We ran r2SCAN+rVV10 on I41/amd Zr9S2(001) on P213 RuSi(100) and found that its shortest interfacial contact distance is 2.53 angstrom and its potential step due to the interface dipole is -1.03 eV.
We ran DFT (r2SCAN) on rhombohedral FeY2KO6 [R-3, #148] and found that its calculated band-gap energy is 1.45 eV.
We ran DFT (r2SCAN) on Ta2NbB6 [R-3m] and found that its rigidity modulus is 234 GPa and its E is 556 GPa.
We ran r2SCAN+U+rVV10 on monoclinic Ti2CsCl7 [P2/c, #13] and found that its total magnetic moment per atom is 0.00 μB/atom.
When holes in BaZn2Si2O7 [Cmcm] is calculated with HSE06+SOC, the Seebeck coefficient at 600 K and a carrier concentration of 1e+18 cm⁻³ is 717 μV/K, the Seebeck coefficient at 600 K and a carrier concentration of 1e+19 cm⁻³ is 518 μV/K, the Seebeck coefficient at 600 K and a carrier concentration of 1e+20 cm⁻³ is 321 μV/K and the Seebeck coefficient at 600 K and a carrier concentration of 1e+21 cm⁻³ is 132 μV/K.
When a nearest-neighbor H_i–Sr_Zr pair in m-zirconia is calculated with DFT (r2SCAN), the (−/3−) defect level above the top of the valence band is 3.58 eV.
When CuInS2(110) [I-42d] covered by HoNiSb(110) [F-43m] is calculated with r2SCAN+rVV10 with HSE06 band edges (remark: 4f levels left out), the valence band offset of HoNiSb with respect to CuInS2 is 0.734 eV and the conduction band offset of HoNiSb with respect to CuInS2 is -0.0403 eV.
When rhombohedral AlSbO3 [R3m, #160] is calculated with vdW-DF-C09, the formation enthalpy is -2.23 eV atom⁻¹.
We ran DFT (r2SCAN) on monoclinic copper aluminate [Cm, #8] (remark: without LO-TO splitting) and found that its highest Γ-point phonon frequency is 770 1/cm.
We ran r2SCAN+rVV10 on monoclinic CeCaBr6 [C2/m, #12] and found that its E above hull is 32 meV/atom, its cohesive energy Ec is 3.86 eV atom⁻¹ and its volumetric mass density is 4.00 g/cm³.
We ran DFT (r2SCAN) on the (10-11) surface of rhombohedral RhLa3O6 [R-3, #148] (outermost layer half a layer of Rh, subsurface 2 O, from the bulk band edges) and found that its surface electron affinity χ is 2.77 eV.
We ran hybrid DFT (HSE06) on hole-type charge carriers in cubic barium samarium niobate [Fm-3m, #225] and found that its maximum S²σ/τ at 300 K is 34 ×10¹⁰ W/(m K² s), its maximum S²σ/τ at 600 K is 65 ×10¹⁰ W/(m K² s) and its maximum S²σ/τ at 900 K is 89 ×10¹⁰ W/(m K² s).
When cubic ScBa2SbO6 [Fm-3m, #225] (under biaxial strain of +1.5% in the (001) plane) is calculated with DFT (r2SCAN), the frequency of the lowest Γ-point optical mode (negative values denote imaginary frequencies) is 111.2 1/cm, the average ε∞ is 4.207, the orientationally averaged refractive index in the long-wavelength limit is 2.051 and the optical birefringence (extraordinary minus ordinary) is 0.005.
In experiments on TiOBr (Pmmn), the bulk modulus is 33.7 GPa (orthorhombic layered oxyhalide, ambient-pressure phase, 300 K, synchrotron x-ray powder diffraction). When orthorhombic titanium oxybromide [Pmmn, #59] is calculated with r2SCAN+U+rVV10, the bulk modulus B is 42 GPa.
We ran DFT (r2SCAN) on Ag2Au4Zn3 [C2/m] and found that its average interband dielectric loss factor ε″ over the 800–2500 nm band is 40.
When tetragonal MnBaGe [P4/nmm, #129] is calculated with DFT (r2SCAN), the average self-force constant of Ba is 61 N/m, the average self-force constant of Mn is 78 N/m and the average self-force constant of Ge is 87 N/m.
We ran r2SCAN+U, by a search for non-collinear orders on triclinic MoNi2O6 [P1, #1] and found that its net magnetic moment (non-collinear calculation) is 2.00 μB per formula unit.
We ran r2SCAN shifted to the HSE06 gap on trigonal Sc4Y2S9 [P-3c1, #165] and found that its ordinary refractive index at 589 nm is 2.70 and its refractive index along the c axis at 589 nm is 2.71.
We ran r2SCAN+rVV10 on monoclinic Ba2(C2O4)2·7H2O [C2/c, #15] and found that its B/G is 3.13, its compressional wave velocity is 4.58 km s⁻¹, its transverse sound velocity is 2.17 km s⁻¹, its Debye-averaged speed of sound is 2.44 km s⁻¹, its Debye temperature θD is 340 K and its minimum lattice contribution to the thermal conductivity is 1.1 W/(m·K).
When Ba8As3PBr4 [R-3m] is calculated with r2SCAN+rVV10, the mean Bader atomic volume of barium is 30.2 Å3, the mean Bader atomic volume of arsenic is 46.9 Å3, the mean Bader atomic volume of phosphorus is 44.5 Å3 and the mean Bader atomic volume of bromine is 44.3 Å3.
We ran WC on orthorhombic CoW4MoTa6 [Imm2, #44] and found that its D(E) averaged from about 0.4 eV below to about 0.4 eV above EF is 0.659 states/eV per atom.
When a Ru/InP(110) Schottky contact is calculated with DFT (r2SCAN), the γ_int is 0.80 J/m^2.
We ran DFT (r2SCAN) on Co3Al4 [R-3m] and found that its bulk modulus B is 145 GPa.
We ran DFT (r2SCAN) on orthorhombic GaEu3O6 [Cmc2_1, #36] and found that its magnetization is 1.49 T.
When triclinic Al2Ga2TeS3Se2 [P1, #1] is calculated with MACE-MPA-0 (machine-learned potential), the bulk modulus B is 29 GPa.
When rhombohedral HgAg12S6 [R-3, #148] is calculated with hybrid DFT (HSE06), the calculated min. direct gap is 1.67 eV, the calculated band gap with SOC is 1.59 eV, the volumetric mass density is 6.79 g/cm³ and the energy relative to competing phases is 53 meV/atom.
When tetragonal Pd2ZrMgSb2 [I-42d, #122] is calculated with DFT (r2SCAN), the peak electromechanical coupling k² of the shear thickness mode is 0.6 %, the maximum effective transverse piezoelectric coefficient e31,f is 0.28 C m⁻² and the energy harvesting figure of merit in the optimum orientation is 0.39 GPa.
When the neutral Al_Sn defect (site 3 of 3) in tetragonal Sn4AlAg3Sr2 [P-4m2, #115] (30-atom host supercell) is calculated with DFT (r2SCAN), the D(E) averaged from about 0.4 eV below to about 0.4 eV above EF is 0.278 states/eV per atom.
When hexagonal Mn3ScGe2 [P6_3/mmc, #194] is calculated with r2SCAN+SOC, the magnetic hardness parameter √(K/(μ₀M_s²)) is 2.55, the theoretical limit of the magnetic energy product (BH)_max is 22 kJ/m³ and the magnetic polarization J (spin only) is 0.33 T.
We ran hybrid DFT (HSE06) on monoclinic HgCu2SiSTe3 [Cm, #8] and found that its calculated lowest direct band-gap energy E_dir is 0.978 eV and its harmonic mean of the directional hole effective masses is 0.253 m₀.
We ran hybrid DFT (HSE06) on monoclinic Al2Ag2SSe3 [C2, #5] (ε_[100] = +3.6%, uniaxial) and found that its calculated lowest direct band-gap energy E_dir is 2.429 eV.
We ran DFT (r2SCAN) on cubic Sc2LaO4 [Fd-3m, #227] (remark: metallic, and in good metals electrons carry most of the heat) and found that its B/G is 3.53, its compressional wave velocity is 6.45 km s⁻¹, its transverse sound velocity is 2.92 km s⁻¹, its Debye-averaged speed of sound is 3.30 km s⁻¹, its Debye temperature θD is 404 K and its minimum lattice contribution to the thermal conductivity is 1.2 W/(m·K).